We ran PBEsol+DMFT on SrPtNi (space group Imma) and found that its γ_el is 10.137 mJ/(mol K²).
When LaNiSb (space group P6_3/mmc) is calculated with PBEsol+DMFT, the γ_el is 3.696 mJ/(mol K²).
We ran PBEsol+DMFT on MnFe3N4 (space group Pmm2) and found that its γ_el is 35.944 mJ/(mol K²).
We ran PBEsol+DMFT on Hf4MnFe3 (space group P4/mmm) and found that its γ_el is 19.880 mJ/(mol K²).
We ran PBEsol+DMFT on PdRh3Ni4As2P2 (space group Fmm2) and found that its γ_el is 9.74 mJ/(mol K²).
When FeGa12 (space group Im-3) is calculated with PBEsol+DMFT, the γ_el is 15.51 mJ/(mol K²).
When BaYNi2Si2 (space group P4mm) is calculated with PBEsol+DMFT, the γ_el is 8.298 mJ/(mol K²).
We ran PBEsol+DMFT on TaRhPt2 (space group P4/mmm) and found that its γ_el is 1.648 mJ/(mol K²).
When Mg2Rh4AlSi (space group P4/mmm) is calculated with PBEsol+DMFT, the γ_el is 3.456 mJ/(mol K²).
When RuPb2 (space group P4_2/mnm) is calculated with PBEsol+DMFT, the γ_el is 3.081 mJ/(mol K²).
We ran PBEsol+DMFT on FeZn2Al6 (space group P-62m) and found that its γ_el is 11.808 mJ/(mol K²).
When MoWAl10 (space group P312) (superlattice with a 1 + 1 repeat) is calculated with PBEsol+DMFT, the γ_el is 4.88 mJ/(mol K²).
We ran PBEsol+DMFT on V3Cr3Sb2 (space group R32) (under 5 GPa) and found that its γ_el is 21.016 mJ/(mol K²).
We ran PBEsol+DMFT on Ru2O3 (space group C2/m) (on the lattice of V2O3) and found that its γ_el is 8.390 mJ/(mol K²).
Experiment gives NbC0.5 (alloy, orthorhombic) a Sommerfeld coefficient of 0.839 mJ/(mol K²). When diniobium carbide (Nb2C) (space group P-3m1) is calculated with PBEsol+DMFT, the γ_el is 2.916 mJ/(mol K²).
When NbIrIn (space group P-62m) is calculated with PBEsol+DMFT, the γ_el is 3.660 mJ/(mol K²).
When Rh2CuGe (space group Fm-3m) is calculated with PBEsol+DMFT, the γ_el is 4.120 mJ/(mol K²).
We ran PBEsol+DMFT on YCu2O4 (space group I41/a) (-1.5% biaxial strain in the (001) plane) and found that its γ_el is 19.271 mJ/(mol K²).
We ran PBEsol+DMFT on the (100) surface of YNi4Sb2 (space group P42/mnm) (11.1 Å film) and found that its γ_el is 21.875 mJ/(mol K²).
We ran PBEsol+DMFT on NiAuPb2 (space group P-3m1) and found that its γ_el is 6.680 mJ/(mol K²).
We ran PBEsol+DMFT on ZrNiGe (space group Pnma) (under uniaxial strain of +2% in the [010] direction) and found that its γ_el is 2.310 mJ/(mol K²).
We ran PBEsol+DMFT on IrRhCu2 (space group P4mm) and found that its γ_el is 9.560 mJ/(mol K²).
We ran PBEsol+DMFT on VPd7 (space group Fm-3m) and found that its γ_el is 31.744 mJ/(mol K²).
When Hf3Pd (space group P4/mmm) is calculated with PBEsol+DMFT, the γ_el is 7.440 mJ/(mol K²).
Experiment gives unstrained Pt0.5Ni0.5 (alloy, disordered fcc, Fm-3m) a Sommerfeld coefficient of 12.81 mJ/(mol K²) (polycrystal, disordered, low-temperature specific heat). When PtNi (space group Pmmn) (under uniaxial strain of +2% in the [001] direction) is calculated with PBEsol+DMFT, the γ_el is 17.236 mJ/(mol K²).
When Co4Al3Si (space group P4/mmm) (under 5 GPa) is calculated with PBEsol+DMFT, the γ_el is 21.288 mJ/(mol K²).
We ran PBEsol+DMFT on CoPtNi5 (space group R3m) and found that its γ_el is 126.77 mJ/(mol K²).
Experimentally, NbS2 (P63/mmc) has a Sommerfeld coefficient of 18.39 mJ/(mol K²) (below 10 K, from the heat capacity, on a polycrystal). We ran PBEsol+DMFT on niobium disulfide (NbS2) (space group R-3m) and found that its γ_el is 5.148 mJ/(mol K²).
When LuTiSi (space group P4/nmm) is calculated with PBEsol+DMFT, the γ_el is 6.615 mJ/(mol K²).
When Sc3CoIn2 (110) (space group P4/mmm) (9.0-Å-thick slab) is calculated with PBEsol+DMFT, the γ_el is 16.902 mJ/(mol K²).
When Y2CoAuC (space group Cmmm) is calculated with PBEsol+DMFT, the γ_el is 6.110 mJ/(mol K²).
We ran PBEsol+DMFT on ScZrV2P2 (space group I4mm) and found that its γ_el is 6.942 mJ/(mol K²).